Simulation summary

crystal  symmetry  measured  theory  remark  result
Mo3P2  Pnma  -  r2SCAN  -  energy above hull (E_hull) 43 meV atom⁻¹; cohesive energy of the solid 5.26 eV/atom; electronic DOS g(EF) 0.56 per eV per atom; bare linear specific-heat coefficient γb 6.60 mJ/(mol K²); volumetric mass density 8.12 g/cc
V4KO10  Cmcm  -  r2SCAN+U  -  energy above hull (E_hull) 4 meV atom⁻¹; electronic DOS g(EF) 0.14 per eV per atom; bare linear specific-heat coefficient γb 4.8 mJ/(mol K²); volumetric mass density 3.36 g/cc
ZnRhRuHf  Pmmm  -  r2SCAN  -  energy above hull (E_hull) 48 meV atom⁻¹; cohesive energy of the solid 5.54 eV/atom; electronic DOS g(EF) 0.45 per eV per atom; bare linear specific-heat coefficient γb 4.20 mJ/(mol K²); volumetric mass density 12.38 g/cc; ΔHf (incl. SOC) -0.651 eV/atom
ZnAg2Mg2Sc5  P4/mbm  -  r2SCAN  -  energy above hull (E_hull) 88 meV atom⁻¹; cohesive energy of the solid 3.20 eV/atom; electronic DOS g(EF) 0.81 per eV per atom; bare linear specific-heat coefficient γb 19.0 mJ/(mol K²); volumetric mass density 4.16 g/cc
ZnCo2Zr2  Immm  -  r2SCAN  -  energy above hull (E_hull) 40 meV atom⁻¹; cohesive energy of the solid 4.74 eV/atom; electronic DOS g(EF) 0.59 per eV per atom; bare linear specific-heat coefficient γb 6.90 mJ/(mol K²); volumetric mass density 7.67 g/cc
Ag2InBi2  P21/m  -  r2SCAN+rVV10  -  energy above hull (E_hull) 105 meV atom⁻¹; cohesive energy of the solid 2.75 eV/atom; electronic DOS g(EF) 0.33 per eV per atom; bare linear specific-heat coefficient γb 3.90 mJ/(mol K²); volumetric mass density 9.97 g/cc; ΔHf (incl. SOC) 0.076 eV/atom
AuCu5Pd2  I4/mmm  -  r2SCAN  -  energy above hull (E_hull) 26 meV atom⁻¹; cohesive energy of the solid 3.98 eV/atom; electronic DOS g(EF) 0.29 per eV per atom; bare linear specific-heat coefficient γb 5.36 mJ/(mol K²); volumetric mass density 11.43 g/cc; ΔHf (incl. SOC) -0.100 eV/atom
CrTi3S6  R-3  Cr0.3333TiS2 (alloy): Sommerfeld coefficient = 70 mJ/(mol K²)  r2SCAN  -  energy above hull (E_hull) 2 meV atom⁻¹; cohesive energy of the solid 5.02 eV/atom; electronic DOS g(EF) 0.42 per eV per atom; bare linear specific-heat coefficient γb 10.0 mJ/(mol K²); volumetric mass density 3.64 g/cc
Zr4YN6  Cmcm  -  r2SCAN  -  energy above hull (E_hull) 0.0 meV atom⁻¹; cohesive energy of the solid 6.97 eV/atom; electronic DOS g(EF) 0.11 per eV per atom; bare linear specific-heat coefficient γb 2.9 mJ/(mol K²); volumetric mass density 6.36 g/cc
ruthenium diboride (RuB2)  Pmmn  Sommerfeld coefficient = 1.65 mJ/(mol K²) (from 0.085 to 3 K, from the heat capacity, on a polycrystal), density = 7.567 g/cm³ (X-ray)  r2SCAN  -  energy above hull (E_hull) 0.0 meV atom⁻¹; cohesive energy of the solid 6.54 eV/atom; electronic DOS g(EF) 0.18 per eV per atom; bare linear specific-heat coefficient γb 1.29 mJ/(mol K²); volumetric mass density 7.58 g/cc
CaBePu2N4  Cmcm  -  r2SCAN  -  energy above hull (E_hull) 40 meV atom⁻¹; cohesive energy of the solid 5.29 eV/atom; electronic DOS g(EF) 0.14 per eV per atom; bare linear specific-heat coefficient γb 2.64 mJ/(mol K²); volumetric mass density 9.08 g/cc; ΔHf (incl. SOC) -1.389 eV/atom
PrPdCd  P-62m  -  r2SCAN  -  energy above hull (E_hull) 0.0 meV atom⁻¹; electronic DOS g(EF) 0.68 per eV per atom; bare linear specific-heat coefficient γb 4.80 mJ/(mol K²); volumetric mass density 8.56 g/cc
Cu3Sr  P63/mmc  -  r2SCAN  -  energy above hull (E_hull) 0.0 meV atom⁻¹; cohesive energy of the solid 3.43 eV/atom; electronic DOS g(EF) 0.38 per eV per atom; bare linear specific-heat coefficient γb 3.56 mJ/(mol K²); volumetric mass density 5.86 g/cc
YCa3Se4  Cmmm  -  r2SCAN+rVV10  -  energy above hull (E_hull) 13 meV atom⁻¹; cohesive energy of the solid 4.97 eV/atom; electronic DOS g(EF) 0.24 per eV per atom; bare linear specific-heat coefficient γb 4.56 mJ/(mol K²); volumetric mass density 4.36 g/cc
MgNiZn2  I4/mmm  -  r2SCAN  -  energy above hull (E_hull) 89 meV atom⁻¹; cohesive energy of the solid 2.49 eV/atom; electronic DOS g(EF) 0.25 per eV per atom; bare linear specific-heat coefficient γb 2.32 mJ/(mol K²); volumetric mass density 6.53 g/cc
Sc5Sb2As2  Cmce  -  r2SCAN  -  energy above hull (E_hull) 60 meV atom⁻¹; cohesive energy of the solid 4.65 eV/atom; electronic DOS g(EF) 0.58 per eV per atom; bare linear specific-heat coefficient γb 12.24 mJ/(mol K²); volumetric mass density 5.20 g/cc; ΔHf (incl. SOC) -1.205 eV/atom
GaPt4Pu2Si3  P-4m2  -  r2SCAN  -  energy above hull (E_hull) 0.0 meV atom⁻¹; cohesive energy of the solid 5.63 eV/atom; electronic DOS g(EF) 0.70 per eV per atom; bare linear specific-heat coefficient γb 16.6 mJ/(mol K²); volumetric mass density 13.28 g/cc; ΔHf (incl. SOC) -1.005 eV/atom
In2AuBa6  P21/c  -  r2SCAN  -  energy above hull (E_hull) 50 meV atom⁻¹; cohesive energy of the solid 2.71 eV/atom; electronic DOS g(EF) 0.71 per eV per atom; bare linear specific-heat coefficient γb 15.12 mJ/(mol K²); volumetric mass density 4.71 g/cc; ΔHf (incl. SOC) -0.435 eV/atom
ZnPt9La2  Cmmm  -  r2SCAN  -  energy above hull (E_hull) 0.0 meV atom⁻¹; cohesive energy of the solid 5.91 eV/atom; electronic DOS g(EF) 0.43 per eV per atom; bare linear specific-heat coefficient γb 12.0 mJ/(mol K²); volumetric mass density 15.68 g/cc; ΔHf (incl. SOC) -0.842 eV/atom
Rh9FeTi2  P4/mmm  -  r2SCAN  -  energy above hull (E_hull) 7 meV atom⁻¹; cohesive energy of the solid 5.74 eV/atom; electronic DOS g(EF) 0.74 per eV per atom; bare linear specific-heat coefficient γb 20.9 mJ/(mol K²); volumetric mass density 10.82 g/cc
Co2MnSc6  Immm  -  r2SCAN  -  energy above hull (E_hull) 46 meV atom⁻¹; cohesive energy of the solid 4.20 eV/atom; electronic DOS g(EF) 0.90 per eV per atom; bare linear specific-heat coefficient γb 19.08 mJ/(mol K²); volumetric mass density 4.12 g/cc
Ti2Mn2RbO7  Imm2  -  r2SCAN+U  -  energy above hull (E_hull) 69 meV atom⁻¹; electronic DOS g(EF) 0.09 per eV per atom; bare linear specific-heat coefficient γb 2.5 mJ/(mol K²); volumetric mass density 4.25 g/cc
AlPt7Si2  I4/mmm  -  r2SCAN  -  energy above hull (E_hull) 10 meV atom⁻¹; cohesive energy of the solid 6.02 eV/atom; electronic DOS g(EF) 0.34 per eV per atom; bare linear specific-heat coefficient γb 8.1 mJ/(mol K²); volumetric mass density 15.86 g/cc; ΔHf (incl. SOC) -0.716 eV/atom
Ti2NiIrCu2Al2  P-4m2  -  r2SCAN  -  energy above hull (E_hull) 17 meV atom⁻¹; cohesive energy of the solid 5.12 eV/atom; electronic DOS g(EF) 0.64 per eV per atom; bare linear specific-heat coefficient γb 12.00 mJ/(mol K²); volumetric mass density 8.16 g/cc; ΔHf (incl. SOC) -0.600 eV/atom
SrLa2Ga4  Immm  -  r2SCAN  -  energy above hull (E_hull) 62 meV atom⁻¹; cohesive energy of the solid 3.64 eV/atom; electronic DOS g(EF) 0.51 per eV per atom; bare linear specific-heat coefficient γb 8.47 mJ/(mol K²); volumetric mass density 5.66 g/cc
IrRhY2  P4/mmm  -  r2SCAN  -  energy above hull (E_hull) 16 meV atom⁻¹; cohesive energy of the solid 6.08 eV/atom; electronic DOS g(EF) 0.30 per eV per atom; bare linear specific-heat coefficient γb 2.88 mJ/(mol K²); volumetric mass density 9.84 g/cc; ΔHf (incl. SOC) -0.861 eV/atom
Zn7PtLa2  P-4m2  -  r2SCAN  -  energy above hull (E_hull) 50 meV atom⁻¹; cohesive energy of the solid 2.86 eV/atom; electronic DOS g(EF) 0.61 per eV per atom; bare linear specific-heat coefficient γb 14.4 mJ/(mol K²); volumetric mass density 8.00 g/cc; ΔHf (incl. SOC) -0.468 eV/atom
La6As4P  Cmcm  -  r2SCAN+rVV10  -  energy above hull (E_hull) 44 meV atom⁻¹; cohesive energy of the solid 5.37 eV/atom; electronic DOS g(EF) 0.41 per eV per atom; bare linear specific-heat coefficient γb 10.8 mJ/(mol K²); volumetric mass density 5.86 g/cc
MnZnAl2  I4/mmm  -  r2SCAN  -  energy above hull (E_hull) 0.0 meV atom⁻¹; cohesive energy of the solid 3.19 eV/atom; electronic DOS g(EF) 0.24 per eV per atom; bare linear specific-heat coefficient γb 2.24 mJ/(mol K²); volumetric mass density 5.12 g/cc
CrMo2Ti  F-43m  -  r2SCAN  -  energy above hull (E_hull) 133 meV atom⁻¹; cohesive energy of the solid 4.83 eV/atom; electronic DOS g(EF) 0.80 per eV per atom; bare linear specific-heat coefficient γb 7.60 mJ/(mol K²); volumetric mass density 8.15 g/cc
AmNaBO3  C2/m  -  r2SCAN  -  energy above hull (E_hull) 34 meV atom⁻¹; cohesive energy of the solid 5.59 eV/atom; electronic DOS g(EF) 0.06 per eV per atom; bare linear specific-heat coefficient γb 0.90 mJ/(mol K²); volumetric mass density 7.34 g/cc; ΔHf (incl. SOC) -2.543 eV/atom
PrIrP  I41md  -  r2SCAN  4f levels left out  energy above hull (E_hull) 58 meV atom⁻¹; electronic DOS g(EF) 0.56 per eV per atom; bare linear specific-heat coefficient γb 3.96 mJ/(mol K²); volumetric mass density 9.97 g/cc; ΔHf (incl. SOC) -1.268 eV/atom